In the lab, CdI2 (P63mc) shows a smallest direct gap of 3.8 eV (at an unstated temperature, by optical reflectivity, on a single crystal). Calculations on 4H-cadmium diiodide with HSE06 yield a calculated Eg^dir of 3.28 eV.
With r2SCAN, we obtain for SnBrF in Aem2 a mass per unit volume of 4.90 g/cm^3, a decomposition energy (negative if stable) of 20 meV atom⁻¹ and a cohesive energy of 3.44 eV/atom.
With PBEsol, we obtain for Mg2Cd in I4/mmm (wavelength: 633, thickness: 10) a lowest principal plasma energy of 8.38 eV, an intermediate principal plasma energy normalized to the largest of 0.95, a reflectivity R(λ = 633 nm) of 91 %, a localised surface plasmon Q factor (−ε1/ε2) for 633 nm light of 3.63, a CIELAB L* of 97 and an a* value of 0.00.
Calculations on BaClI in P4/nmm with GLLB-SC yield a calculated minimum direct energy gap of 6.176 eV.
With r2SCAN+rVV10, from the optical spectrum, we obtain for Ba2TlSn4Bi in R-3m an intraband plasma frequency of 3.85 eV.
Calculations on Na2LiCo3O6 in C2/m with PBE yield a cell volume per atom of 9.3 Å^3/atom.
With r2SCAN, we obtain for AgAl in I41/amd a ρλ figure of merit for basal-plane transport of 8.272 10⁻¹⁶ Ω m² and a ρλ figure of merit for c-axis transport of 9.504 10⁻¹⁶ Ω m².
Experimentally, CaF2 (Fm-3m) has a volume of 13.59 Å³/atom (diffraction). Calculations on fluorite calcium difluoride with PBE+D3 yield a cell volume per atom of 13.9 Å^3/atom.